{"formula": "ScHf2Pd9", "sg": "P4/mmm", "xc": "r2SCAN meta-GGA", "interband part of Im ε(ω) at a photon energy of 0.5 eV": 7.4, "interband part of Im ε(ω) at a photon energy of 0.75 eV": 1.5, "interband part of Im ε(ω) at a photon energy of 1 eV": 1.3, "interband part of Im ε(ω) at a photon energy of 1.25 eV": 4.5, "interband part of Im ε(ω) at a photon energy of 1.5 eV": 12, "interband part of Im ε(ω) at a photon energy of 2 eV": 34}
{"formula": "L12 TiPd3", "sg": "Pm-3m, cubic", "case": "-1% (001) biaxial strain", "xc": "SevenNet-l3i5 (machine-learned potential)", "V/N [Å3/atom]": 15.0, "experiment": "unstrained TiPd3 (Pm-3m): volume = 13.94 Å³/atom (diffraction)"}
{"formula": "vacancy-ordered double perovskite Rb2TeBr6", "sg": "Fm-3m, cubic", "xc": "HSE06 hybrid DFT", "theoretical min. direct gap [eV]": 2.76, "theoretical band gap in the presence of spin-orbit coupling [eV]": 2.33, "theoretical smallest direct gap including spin–orbit coupling (SOC) [eV]": 2.64, "experiment": "optical gap = 2.07 eV (powder, UV-visible absorption edge)"}
{"formula": "gahnite (ZnAl2O4)", "case": "[110] axis strained uniaxially by +1%", "xc": "PET-OMat-S (machine-learned potential)", "V/N [Å3/atom]": 9.8, "experiment": "unstrained ZnAl2O4 (Fd-3m): volume = 9.46 Å³/atom (diffraction)"}
{"formula": "monoclinic BaAmF5", "sg": "C2/c, monoclinic", "xc": "r2SCAN meta-GGA", "remark": "One compound that might be among its lowest competing phases, Ba4Am3F17 (structure by analogy, space group P1, with 48 atoms in its primitive cell), went uncalculated, so the energy above the hull may be too low", "formation energy relative to the convex hull [meV/atom]": 0.0}
{"formula": "YCo2Al3", "sg": "Cmcm", "xc": "r2SCAN meta-GGA", "PDOS(EF) of yttrium 4d orbitals per eV per atom of Y": 0.65, "PDOS(EF) of cobalt 3d orbitals per eV per atom of Co": 0.95, "PDOS(EF) of aluminum 3p orbitals per eV per atom of Al": 0.25}
{"formula": "monoclinic Sr6Zn2N (001) surface", "sg": "P2_1/c, monoclinic", "case": "terminated by Sr over 2 Zn", "xc": "r2SCAN meta-GGA", "work function [eV]": 2.69}
{"formula": "cubic Cu2TiGa", "sg": "F-43m, cubic", "xc": "r2SCAN meta-GGA", "interband part of Im ε(ω) at a photon energy of 0.5 eV": 16, "interband part of Im ε(ω) at a photon energy of 0.75 eV": 20, "interband part of Im ε(ω) at a photon energy of 1 eV": 22, "interband part of Im ε(ω) at a photon energy of 1.25 eV": 21, "interband part of Im ε(ω) at a photon energy of 1.5 eV": 21, "interband part of Im ε(ω) at a photon energy of 2 eV": 12}
{"formula": "trigonal NiTeSe", "sg": "P3m1, trigonal", "xc": "r2SCAN+rVV10", "remark": "metallic, and in good metals electrons carry most of the heat", "charge-carrier thermal conductivity LσT at 300 K calculated with r²SCAN [W/(m·K)]": 31, "Pugh's ratio B/G": 2.20, "P-wave velocity VP [km s⁻¹]": 3.66, "shear sound velocity [km s⁻¹]": 1.95, "Debye velocity [km s⁻¹]": 2.18, "θ_Debye [K]": 238, "minimum lattice thermal conductivity κ_min [W/(m·K)]": 0.57}
{"formula": "ErNiP", "sg": "P63/mmc", "xc": "r2SCAN meta-GGA", "number of electrons in occupied 5d states per Er atom": 2.2, "number of electrons in occupied 3d states per Ni atom": 8.9, "mean energy of the filled nickel 3d states measured from the Fermi level [eV]": -2.13, "number of electrons in occupied 3p states per P atom": 3.9, "mean energy of the filled phosphorus 3p states measured from the Fermi level [eV]": -4.05}
{"formula": "Mg6PtGa2", "sg": "P-62m", "xc": "r2SCAN meta-GGA", "theoretical band gap in the presence of spin-orbit coupling [eV]": 0.00}
{"formula": "tetragonal Zr2Ni2InBi", "sg": "I-42d, tetragonal", "xc": "HSE06+SOC", "thermoelectric power of the undoped crystal parallel to the a axis at 300 K [uV/K]": -338, "thermoelectric power of the undoped crystal parallel to the a axis at 600 K [uV/K]": -167, "thermoelectric power of the undoped crystal parallel to the a axis at 900 K [uV/K]": -128, "undoped c-axis Seebeck coefficient at 300 K [uV/K]": -313, "undoped c-axis Seebeck coefficient at 600 K [uV/K]": -219, "undoped c-axis Seebeck coefficient at 900 K [uV/K]": -188}
{"formula": "Rb2CdNp2Se6", "sg": "C2/m", "xc": "r2SCAN+rVV10", "occupied Np 5f band center relative to the valence band maximum [eV]": -0.81, "number of electrons in occupied 4p states per Se atom": 4.7, "occupied Se 4p band center relative to the valence band maximum [eV]": -1.75}
{"formula": "GeS(100) [Pnma] on a NiBr2(0001) [R-3m] substrate", "xc": "r2SCAN+rVV10", "W_sep [J m-2]": 0.28, "minimum interfacial distance [Å]": 3.48, "interfacial dipole shift [eV]": -0.05}
{"formula": "rhombohedral BaNi4As2", "sg": "R-3m, rhombohedral", "xc": "r2SCAN meta-GGA", "formation energy per atom [eV per atom]": -0.49}
{"formula": "cubic Mo6AlSi", "sg": "Pm-3, cubic", "xc": "r2SCAN meta-GGA", "N(EF) [per eV per atom]": 0.48}
{"formula": "triclinic C12H8N2Te4", "sg": "P-1, triclinic", "xc": "rVV10", "remark": "without LO-TO splitting", "maximum zone-center phonon frequency (no LO-TO splitting) [cm⁻¹]": 3090}
{"formula": "HfPd3 on β-Ga2O3(100)", "xc": "r2SCAN meta-GGA", "interfacial energy per unit area (γ_int) [J m-2]": 0.85}
{"formula": "trigonal TaWV2C4", "sg": "P3m1, trigonal", "xc": "PET-OMat-S (machine-learned potential)", "compression modulus [GPa]": 316}
{"formula": "FeNi3S4", "sg": "P-43m", "xc": "DFT (PBEsol)", "compression modulus [GPa]": 54}
{"formula": "monoclinic Rb2OsBr4F2", "sg": "C2/m, monoclinic", "xc": "r2SCAN+rVV10", "average QTAIM atomic volume of Rb [Å³]": 27.3, "average QTAIM atomic volume of Os [Å³]": 14.2, "average QTAIM atomic volume of Br [Å³]": 36.0, "average QTAIM atomic volume of F [Å³]": 17.4}
{"formula": "tetragonal Li2BeSiTe4", "sg": "I-4, tetragonal", "case": "at 4 GPa", "xc": "DFT (PBEsol)", "static εr": 8.9}
{"formula": "triclinic Y4Hf3O12", "sg": "P-1, triclinic", "case": "hafnium interstitial (Hf_i), growth conditions most conducive to defect formation", "xc": "r2SCAN with HSE06 band edges", "remark": "further charges may be stable", "formation energy (charge -2, Fermi level at VBM) [eV]": 17.03}
{"formula": "orthorhombic Y5Mn2Te2", "sg": "Cmcm, orthorhombic", "xc": "r2SCAN+rVV10", "d ln M/d ln V": 0.70, "bulk modulus (K) [GPa]": 59.8}
{"formula": "ZnTlAlSe3Te", "sg": "P1", "xc": "r2SCAN meta-GGA", "V/N [Å3/atom]": 27.9}
{"formula": "rhombohedral Ba3Y4O9", "sg": "R32, rhombohedral", "case": "electrons in the conduction band", "xc": "r2SCAN+SOC", "maximum PF/τ at 300 K [×10¹⁰ W/(m K² s)]": 11, "maximum PF/τ at 600 K [×10¹⁰ W/(m K² s)]": 14, "maximum PF/τ at 900 K [×10¹⁰ W/(m K² s)]": 14}
{"formula": "hexagonal Ca(BF4)3", "sg": "P6_3/m, hexagonal", "xc": "r2SCAN meta-GGA", "net spin moment [μB/atom]": 0.06}
{"formula": "CsKUCl6", "sg": "P-31c", "xc": "r2SCAN+U", "theoretical band gap [eV]": 1.93}
{"formula": "triclinic Sc2ZrO5", "sg": "P-1, triclinic", "xc": "r2SCAN meta-GGA", "D_calc [g/cc]": 4.60, "ΔE vs. competing phases [meV/atom]": 65, "crystal binding energy relative to isolated atoms [eV per atom]": 7.24}
{"formula": "orthorhombic V2TiReS8", "sg": "Pmm2, orthorhombic", "xc": "r2SCAN+D3(BJ)", "compression modulus [GPa]": 56}
{"formula": "cubic YPtSb", "sg": "F-43m, cubic", "case": "substitutional oxygen impurity at the antimony site (O_Sb), growth conditions most conducive to defect formation", "xc": "r2SCAN with HSE06 band edges", "defect formation energy at mid-gap [eV]": 3.93}
{"formula": "Co3IrN", "sg": "Pm-3m", "xc": "r2SCAN-L", "theoretical band gap [eV]": 0.00}